alpha-Bi2Mo3O12, self-localized electron | r²SCAN | E_trap 0.56 eV | energy level below the conduction band minimum 1.49 eV | lattice distortion energy 0.93 eV
cubic GaN(110) on top of half-Heusler YNiSb(110) | r²SCAN+rVV10 with HSE06 band edges | valence-band edge of GaN above that of YNiSb -1.99 eV | conduction-band edge of GaN above that of YNiSb 0.62 eV
WO(PO4) in P212121 | r²SCAN+U and HSE06 | largest ωLO among the polar modes 1242 cm-1
Ag3Mg4Rh2 in P-3m1 | r²SCAN | CIELAB lightness 81 | a* value 4 | b* value 7 | metric chroma C*ab 8
BiAsO3 in P21/c | r²SCAN+rVV10 | E_above_hull 0.0 meV/atom | cohesive energy of the solid 4.23 eV atom⁻¹ | theoretical density 7.38 g/cm3 | heat of formation with spin-orbit effects included -1.307 eV atom⁻¹
BaGaMg2Zn in I4mm | r²SCAN | magnitude of the Mg quadrupole coupling constant 3.72 MHz | position of the highest-frequency peak in the magnesium NQR spectrum 1.10 MHz | zz component of the Zn electric-field-gradient tensor in its principal axis system -2.22 ×10²¹ V/m² | EFG asymmetry parameter η at the Zn site 0.00 | magnitude of the Zn quadrupole coupling constant 6.56 MHz | position of the highest-frequency peak in the zinc NQR spectrum 1.97 MHz
In2S4Sr in I422 | r²SCAN+D3(BJ)-ATM | volume 25.8 Å^3/atom; vs measured: In2S4Sr (Fddd): volume 25.66 Å³/atom (diffraction)
AsLiO3 in C2/c, for T = 300 K | r²SCAN | 50% thermal conductivity accumulation frequency 59 cm-1 | 90% thermal conductivity accumulation frequency 374 cm-1
NpS4SnTl2 in P2/m | r²SCAN+rVV10 | electron m* (∥ b) 2.9 m_0 | me*[001] 3.0 m_0 | effective mass of electrons normal to the (100) plane 43 m_0
As2CoHf3Ti3 in P-62m | r²SCAN | plasma energy ħω_p 3.18 eV | root mean square (RMS) electron velocity on the Fermi surface 2.95 ×10⁵ m/s | product of resistivity and mean free path 14.8 ×10⁻¹⁶ Ω m² | lowest Drude plasma frequency 1.96 eV | ħω_p (max) 4.76 eV | best-axis ρλ 6.54 ×10⁻¹⁶ Ω m²
Mg2SiO4 in I-42d, at 1.5 GPa | GGA-PBEsol | lowest zone-center optical phonon frequency (negative if imaginary) 139.0 cm-1 | mean electronic dielectric constant ε∞ 2.860 | long-wavelength refractive index n∞ averaged over polarisation directions 1.691 | ne − no -0.018; vs measured: Mg2SiO4 (forsterite) at ambient pressure: refractive index 1.67 (at 589 nm, single value for birefringent crystal); Mg2SiO4 (forsterite, Pnma) at ambient pressure: size of the birefringence 0.035 (at 589 nm, gamma minus alpha)
BaS3SrZn in Pnma | r²SCAN+rVV10 | average Ba Bader charge 1.47 e | average Sr Bader charge 1.54 e | average Zn Bader charge 0.86 e | average S Bader charge -1.29 e
LaNb2O7Rb in Imma | r²SCAN | E_above_hull 11 meV/atom | cohesive energy of the solid 6.50 eV atom⁻¹ | theoretical density 5.16 g/cm3
MgO6SiTe in P-31c | r²SCAN | electron Fröhlich coupling constant 1.84 | electron polaron stabilization energy 155 meV | electron-polaron mass m_pol 0.73 m_0 | effective longitudinal optical phonon frequency 83 meV
O2SbSrTe in Cmcm | r²SCAN | magnitude of the Sb quadrupole coupling constant 367 MHz | position of the highest-frequency peak in the antimony NQR spectrum 109 MHz | zz component of the O electric-field-gradient tensor in its principal axis system 6.54 ×10²¹ V/m² | EFG asymmetry parameter η at the O site 0.59 | magnitude of the O quadrupole coupling constant 4.05 MHz | position of the highest-frequency peak in the oxygen NQR spectrum 1.15 MHz
La2YInO6 in P21/c | HSE | computed energy gap 5.68 eV
GaMg3Sc4 in P4/mmm | r²SCAN | electron occupation of the 3d subshell per scandium atom 2.0 | occupied Sc 3d band center relative to the Fermi level -1.07 eV | electron occupation of the 4s subshell per gallium atom 1.3 | occupied Ga 4s band center relative to the Fermi level -6.43 eV | electron occupation of the 4p subshell per gallium atom 2.7 | occupied Ga 4p band center relative to the Fermi level -2.24 eV
BaS8Sn7(01-12) slab in R3 | r²SCAN+rVV10 | specific surface energy 0.40 J m-2
Br6MnNaNp in P-31c | r²SCAN+U+rVV10 | absolute local spin moment on Mn including SOC 4.56 μB | absolute local spin moment on Np including SOC 3.62 μB
Nb3MnGa2C2 in P3m1 | r²SCAN | ⟨ε2^inter⟩ (800–2500 nm) 34
Li2O3Re in R-3c | N12 (remark: not the ground state) | formation energy per atom -1.53 eV atom⁻¹
Li3S4TiTl in P-43m, substitutional Co impurity at the Li site (CoLi) | r²SCAN+rVV10 with HSE06 band edges (remark: further charges may be stable) | photoluminescence linewidth at 300 K for recombination of a valence-band hole with the defect in charge state 0 0.31 eV
Ag2Ba5In in I4/mcm | r²SCAN | volume 42.1 Å^3/atom
La2MgTe5Zn in Cmc21 | r²SCAN+rVV10 shifted to the HSE06 gap | na(589 nm) 3.56 | refractive index at 589 nm for light polarized along b 3.59 | refractive index nc at 589 nm 3.57